- B1 HoN: HSE06 (remark: 4f levels left out) calculated electronic band gap 0.90 eV; vs experiment: HoN (Fm-3m): smallest direct gap = 1.48 eV (film, optical spectroscopy)
- Co3 Ru1(10-10) surface (P-3m1), film thickness 11.1 Å: PBEsol calculated electronic band gap 0.00 eV
- Ta4VCN4 (P3m1): HSE06 calculated electronic band gap 0.00 eV
- calcite-type SrCO3 (R-3c): HSE06 calculated electronic band gap 6.50 eV
- (C4H6O2N2)(C2H2O4)·2H2O (P-1): HSE06 calculated electronic band gap 5.36 eV
- Ba3 Bi2 (R-3), constrained to the Sr3Bi2 lattice: r²SCAN+D4 (remark: doubtful: the gap is so narrow that the bands may be crossed or inverted) calculated electronic band gap 0.10 eV
- Cu11 Sc12 Se36 Sr12 Tl1 (Imm2): HSE06 calculated electronic band gap 0.95 eV
- CaCu2S2 (P-3m1): r2SCAN calculated electronic band gap 1.63 eV
- Ge1 Li2 Ra1 Se4 (I-42m), -0.8% isotropic strain within the (001) plane: B3PW91 calculated electronic band gap 2.84 eV
- V2O3 (Iba2): HSE06 calculated electronic band gap 2.33 eV; vs experiment: V2O3 (phase not stated): band gap = 0.6 eV (approximate, insulating phase below about 150 K)
- Sc2BrCl3 (C2/m): HSE06 calculated electronic band gap 0.78 eV
- Al2 O6 W1 (P42/mnm): HSE06 calculated electronic band gap 3.05 eV
- pyrophanite (MnTiO3), based on the r²SCAN + U crystal structure: r²SCAN with its own U and V calculated electronic band gap 4.52 eV
- chalcopyrite BeGeP2: HSE06 calculated electronic band gap 1.53 eV
- Ir1 Ni3 Ru5 (P31m): HSE06 calculated electronic band gap 0.00 eV
- As3 Be4 Cs1 (P4/mmm): HSE06 calculated electronic band gap 1.15 eV
- Ba1 K2 Mn1 O8 V2 (P-3m1): PBEsol calculated electronic band gap 1.31 eV
- Co1 Sb1 Zn1 (Pnma): r2SCAN calculated electronic band gap 0.00 eV
- Y6Se3S2 (R-3m): HSE06 calculated electronic band gap 0.00 eV
- Cd1 Te2 Zn1 (I-42d): HSE06 calculated electronic band gap 1.79 eV
- HgCl2 (Pnma), on the r2SCAN+rVV10 structure: evGW0 calculated electronic band gap 5.50 eV; vs experiment: band gap = 4.4 eV
- Cd1 Pb2 Se6 Sn3 (C2/m): HSE06 calculated electronic band gap 0.76 eV
- Ba2 Fe1 O6 Zr1 (Fm-3m): HSE06 calculated electronic band gap 0.00 eV
- La2 Na1 O6 Rh1 (P21/c): HSE06 calculated electronic band gap 1.29 eV
- Bi2Ga4O9 (Pbam): HSEsol calculated electronic band gap 4.21 eV; vs experiment: band gap = 2.75 eV (powder)
- Ti6C2N (C2/m): r2SCAN calculated electronic band gap 0.00 eV
- Sc2PdGa8 (P4/mmm): r2SCAN calculated electronic band gap 0.00 eV
- C1 Te2 (P42/mnm): rVV10 calculated electronic band gap 0.94 eV
- Pa1 Po3 Rb1 (P63/mmc): r²SCAN+rVV10 calculated electronic band gap 0.00 eV
- melilite-type Ba2MgSi2O7: GW (G₀W₀@r²SCAN) calculated electronic band gap 7.51 eV; vs experiment: Ba2MgSi2O7 (phase not stated): band gap = 7.44 eV (approximate, host of Eu-doped phosphor, photoluminescence excitation)
- C1 Ga1 Hf1 Ta1 (P-3m1), +0.5% isotropic strain within the (11-20) plane: HSE06 calculated electronic band gap 0.00 eV
- Cd2 Hg4 S3 Se3 (Cm), -2.4% isotropic strain within the (100) plane: HSE06 calculated electronic band gap 0.52 eV